{"formula": "zinc-blende GaN", "sg": "F-43m", "xc": "PW91", "static k value": 11.0, "measured": "static permittivity 9.4 (zincblende, 300 K)"}
{"formula": "Ca2MgGaN3", "sg": "Cm, monoclinic", "xc": "r2SCAN meta-GGA", "static k value": 18.8}
{"formula": "Hg2PdF4", "sg": "Immm, orthorhombic", "xc": "r2SCAN+rVV10", "static k value": 9.2}
{"formula": "SiO2", "sg": "Cc, monoclinic", "xc": "r2SCAN+rVV10", "static k value": 3.9, "measured": "SiO2 (amorphous): static permittivity 3.78 (298 K)"}
{"formula": "BiSbTeSe2", "sg": "R3m, rhombohedral", "xc": "r2SCAN+rVV10", "static k value": 120.0, "measured": "BiSbTeSe2 (alloy, R-3m): static permittivity 200 (in the basal plane, Drude-Lorentz fit of far-infrared reflectivity)"}
{"formula": "SbNbC2", "sg": "R3m, rhombohedral", "xc": "PBE+D3(BJ)", "remark": "doubtful", "static k value": 19.0}
{"formula": "LiCuF4", "sg": "I4/mcm, tetragonal", "xc": "r2SCAN meta-GGA", "static k value": 16.4}
{"formula": "2H-WSe2", "case": "under biaxial strain of +3% in the (0001) plane, other dimensions fixed", "xc": "PBE+D3(BJ)", "remark": "doubtful", "static k value": 13.4, "measured": "unstrained WSe2 (P63/mmc): static permittivity 16 (in the basal plane)"}
{"formula": "Rb2Li2ZrTe4", "sg": "P42/mcm", "xc": "r2SCAN meta-GGA", "static k value": 8.4}
{"formula": "demicheleite-(Br) (BiSBr)", "case": "under biaxial strain of -4.5% in the (100) plane, other dimensions fixed", "xc": "PBE+D3(BJ)", "static k value": 28.6}
{"formula": "LiCuSb2S4", "sg": "P21/m", "xc": "r2SCAN+rVV10", "static k value": 21.6}
{"formula": "KNaAl2Se4", "sg": "I422, tetragonal", "xc": "r2SCAN+rVV10", "static k value": 14.8}
{"formula": "LiBr", "sg": "P6_3/mmc, hexagonal", "xc": "RPBE+D3", "static k value": 17.4, "measured": "LiBr (Fm-3m): static permittivity 13.25"}
{"formula": "CsKHCl", "sg": "P4mm, tetragonal", "case": "uniaxial [001] strain of -1.2%", "xc": "DFT (PBEsol)", "static k value": 6.4}
{"formula": "PbF2", "sg": "P-3m1", "xc": "r2SCAN+rVV10", "static k value": 51.4, "measured": "PbF2 (phase not stated): static permittivity 26.3 (298 K)"}
{"formula": "LiLuTi2O6", "sg": "R3", "xc": "HSE06 hybrid DFT", "static k value": 23.8}
{"formula": "Ag2AlF5", "sg": "P4/mmm, tetragonal", "xc": "DFT (PBEsol)", "static k value": 14.7}
{"formula": "Pb2GeF8", "sg": "C2/m, monoclinic", "xc": "r2SCAN meta-GGA", "static k value": 13.6}
{"formula": "KSbO2", "sg": "C2/c, monoclinic", "xc": "HSE06 hybrid DFT", "static k value": 10.3}
{"formula": "HfPdSi", "sg": "F-43m, cubic", "xc": "DFT (PBEsol)", "static k value": 21.1}
{"formula": "ScSn3F9", "sg": "R-3, rhombohedral", "xc": "r2SCAN+rVV10", "static k value": 13.2}
{"formula": "B6Sb", "sg": "R-3m", "xc": "DFT (PBEsol)", "static k value": 9.4}
{"formula": "CsIF", "sg": "I4/mmm, tetragonal", "xc": "r2SCAN meta-GGA", "static k value": 10.5}
{"formula": "SrSiN2", "sg": "P21/c", "xc": "r2SCAN meta-GGA", "static k value": 14.5}
{"formula": "VReO6", "sg": "R3, rhombohedral", "xc": "r2SCAN meta-GGA", "static k value": 29.2}
{"formula": "La3O4Br", "sg": "R-3m, rhombohedral", "xc": "r2SCAN meta-GGA", "static k value": 14.6}
{"formula": "SrCd3F8", "sg": "Pm-3m, cubic", "case": "at 6 gigapascals", "xc": "DFT (PBEsol)", "static k value": 7.0}
{"formula": "Be(BF4)F", "sg": "Cc, monoclinic", "xc": "r2SCAN+rVV10", "static k value": 3.6}
{"formula": "KLiF2", "sg": "I-42d, tetragonal", "xc": "r2SCAN meta-GGA", "static k value": 6.9}
{"formula": "PbTi(BO3)2", "sg": "R-3, rhombohedral", "xc": "HSE06 hybrid DFT", "static k value": 44.3}
{"formula": "macedonite (PbTiO3)", "xc": "r2SCAN meta-GGA", "static k value": 40.1, "measured": "static permittivity 200 (tetragonal perovskite, 298 K)"}
{"formula": "ZrNF", "sg": "R-3m, rhombohedral", "xc": "r2SCAN+D4", "static k value": 15.1}